Simulation summary

Q: What does r²SCAN give for FeCoGa2 (P4/mmm) (remark: The state that began with all its spins parallel has reversed spins on Co, and lies 1.4 meV per spin above this order in r2SCAN, which is far less than spins in those directions do in the model. So its spins don't follow the model, and none of these values can be relied on)?
A: The magnon bandwidth is 339 meV.

Task: estimate the r²SCAN result for Ca3Si2O7 (P21/c) (at 300 K).
Answer: lattice thermal conductivity within one 100 nm grain (a) 1.7 W/(m K), lattice thermal conductivity within one 100 nm grain (b) 1.4 W/(m K) and lattice thermal conductivity within one 100 nm grain (c) 1.5 W/(m K)

Q: What does GGA-PBEsol give for CsAgSnCl6 (P312)?
A: The lowest optical phonon at the zone centre (negative if imaginary) is 21.17 cm⁻¹.

Task: estimate the r²SCAN+rVV10 result for CaYSi₂ (No. 59).
Answer: density 3.43 g/cm³, energy above competing phases 4 meV/atom, cohesive energy 4.82 eV/atom and states at Fermi level 0.38 per eV per atom

Q: What does r²SCAN give for substitutional silicon on the manganese site in MnB₂ (No. 191) (sublattice concentration 1/8) (remark: not the ground state)?
A: The density of states within about 0.4 eV of the Fermi level is 0.351 states/eV per atom, the spin polarisation near the Fermi level is 51.58 %, the net spin moment of the cell is 21.73 μB and the largest spin moment on one atom is 3.165 μB.

Q: What does r²SCAN give for Sc₂PtSn₂ (No. 12)?
A: The elastic constant (C11) is 170 GPa, the elastic constant (C12) is 65.3 GPa, the elastic constant (C13) is 63.8 GPa, the elastic constant (C22) is 137 GPa, the elastic constant (C23) is 91.2 GPa and the elastic constant (C33) is 121 GPa.

Q: What does r²SCAN give for the (120) surface of SnGe (Pnnm)?
A: The surface energy is 0.82 J/m2.

Task: estimate the r²SCAN result for Li₂AgF₄ (No. 15).
Answer: hole mass (at 26° from c) 32 m_e

Q: What does r²SCAN give for MgHf₄InC₂ (No. 187)?
A: The plasma frequency is 4.09 eV, the rms Fermi velocity is 5.74 ×10⁵ m/s, the resistivity times mean free path is 18.1 ×10⁻¹⁶ Ω m², the lowest plasma frequency is 1.59 eV, the highest plasma frequency is 4.88 eV and the resistivity times mean free path along best axis is 13.2 ×10⁻¹⁶ Ω m².

Task: estimate the r²SCAN result for Pb₄MnSb₆S₁₄ (No. 14).
Answer: energy of formation -0.50 eV/atom

Task: estimate the r²SCAN+rVV10 result for SrSnTeSe (No. 25).
Answer: computed band gap 0.52 eV

Task: estimate the r²SCAN result for Zr₆AgC₄ (No. 63).
Answer: mean interband ε2 from 800 to 2500 nm 32

Task: estimate the r²SCAN result for LaHfCo₆B₄ (No. 47).
Answer: density 9.18 g/cm³, energy above competing phases 85 meV/atom, cohesive energy 5.65 eV/atom and states at Fermi level 0.21 per eV per atom

Q: What does GGA-PBEsol give for Ge₄P₅N₃ (No. 146)?
A: The density of states within about 0.4 eV of the Fermi level is 0.208 states/eV per atom.

Q: What does r²SCAN-L give for B11 TiAg (No. 129)?
A: The energy of formation is -0.04 eV/atom.
In the lab, TiAg (P4/nmm) shows a formation enthalpy of -3.199 kJ/mol (powder, direct synthesis calorimetry).

Task: estimate the HSE06 + spin-orbit coupling result for holes in Sr₂Ca₂P₂O (No. 139).
Answer: Seebeck coefficient at 600 K (doping 1e+18 per cm³) 659 μV/K, Seebeck coefficient at 600 K (doping 1e+19 per cm³) 461 μV/K, Seebeck coefficient at 600 K (doping 1e+20 per cm³) 268 μV/K and Seebeck coefficient at 600 K (doping 1e+21 per cm³) 96 μV/K

Task: estimate the PBEsol+D3(BJ) result for CsHg₂TlTe₄ (No. 23) (remark: doubtful: it relaxed to a cell whose proportions differ from the given one's by over 8%).
Answer: volume 35.4 Å³/atom

Q: What does r²SCAN give for the AlGaN₂(101̄0)–PtGe interface?
A: The interface energy is 1.75 J/m².

Task: estimate the r²SCAN result for SrWO4 (Cmc21).
Answer: electron density of states mass 1.4 m_e, effective density of conduction states at 300 K 4.1e+19 per cm³, distance to the next conduction band 0.00 eV, hole mass 3.6 m_e, hole density of states mass 12 m_e and effective density of valence states at 300 K 1e+21 per cm³

Task: estimate the r²SCAN result for Ca₃CrTa₃N₈ (No. 166).
Answer: sizes of spin moments (with spin-orbit coupling, Cr) 2.37 μB

Q: What does r²SCAN+rVV10 shifted to the HSE06 gap give for CuPS₄ (No. 15)?
A: The refractive index at long wavelengths is 2.56, the electronic permittivity is 6.56, the refractive index at 589 nm is 3.21, the birefringence at long wavelengths is 0.705, the birefringence at 589 nm is 1.399 and the onset of direct absorption at 1 per μm is 1.82 eV.

Q: What does r²SCAN give for Sc₂S₂Te (No. 71)?
A: The longest distance from S to its first shell of neighbours is 2.574 Å.

Task: estimate the r²SCAN result for CsCrH₃ (No. 194).
Answer: states at the Fermi level 0.073 per eV per atom

Q: What does r²SCAN give for MoO₃ (No. 4)?
A: The net moment is 0.00 μB/atom.

Task: estimate the r²SCAN+rVV10 result for P4/mmm FePt(101) on Im-3m Na(110).
Answer: work of separation 1.55 J/m², shortest distance across 2.84 Å and contact potential 1.95 eV

Task: estimate the r²SCAN result for InS (Pnnm) (+0.5% biaxial strain in the (001) plane).
Answer: volume 25.0 Å³/atom
Experimentally, unstrained InS (Pnnm) has a volume of 23.29 Å³/atom (diffraction).

Q: What does r²SCAN+U give for YPuO₄ (No. 123)?
A: The volume is 12.5 Å³/atom.

Q: What does r²SCAN give for Bi₃NbO₇ (No. 20)?
A: The powder d is 0.21 pm/V, the largest d with pump and harmonic polarised alike is 0.28 pm/V and the Miller ratio is 0.001 pm/V.

Q: What does HSE06+D3 give for euclase (BeAlSiO₄(OH))?
A: The static permittivity is 6.4.
In experiments on it, the static permittivity is 6.64 (a mean over directions, by parallel-plate capacitance, on a single crystal).

Task: estimate the r²SCAN result for HfZr6Al (P4/mmm).
Answer: mean Bader charge (Hf) -0.48 e, mean Bader charge (Zr) 0.28 e and mean Bader charge (Al) -1.23 e

Q: What does r²SCAN give for a defect pair of substitutional silicon on the boron site and substitutional magnesium on the boron site in c-BN?
A: The binding energy (positive if they attract) (Mg_B(0) + Si_B(+1) → Mg_B–Si_B(+1)) is 0.30 eV and the binding energy (positive if they attract) (Mg_B(-1) + Si_B(+1) → Mg_B–Si_B(0)) is 0.77 eV.

Task: estimate the r²SCAN result for Mg4In5Ga (P-1).
Answer: nearest neighbours (Mg–In) 3.09 Å and nearest neighbours (Mg–Ga) 3.10 Å